orthorhombic S1 Sn3 Te2 (Immm)
functional: r2SCAN+rVV10
remark: has imaginary modes; without LO-TO splitting
top optical phonon: 156 cm-1

Ni3Ti-type HfPd3
functional: r2SCAN meta-GGA
remark: without LO-TO splitting
top optical phonon: 218 cm-1

rhombohedral Cs1 O2 Tl1 (R-3m), -1.5% biaxial strain in the (0001) plane
functional: DFT-LDA
remark: without LO-TO splitting
top optical phonon: 428 cm-1

Cu2CdSnTe2S2 (Fmm2)
functional: r2SCAN+rVV10
remark: without LO-TO splitting
top optical phonon: 299 cm-1

Ba7Bi(BO3)6 (R-3)
functional: r2SCAN meta-GGA
remark: without LO-TO splitting
top optical phonon: 1314 cm-1

8H-zinc monosulfide, -2.4% biaxial strain in the (10-10) plane
functional: HSE06 hybrid DFT
remark: without LO-TO splitting
top optical phonon: 355 cm-1
measured: unstrained ZnS (F-43m): highest zone-centre phonon 278 cm⁻¹ (at 16 K, by Raman scattering)

hexagonal C2 Pb1 Sn1 V4 (P-6m2)
functional: HSE06 hybrid DFT
remark: without LO-TO splitting
top optical phonon: 697 cm-1

monoclinic Cu1 Ga1 Se1 Te1 (Cc)
functional: r2SCAN+rVV10
remark: without LO-TO splitting
top optical phonon: 238 cm-1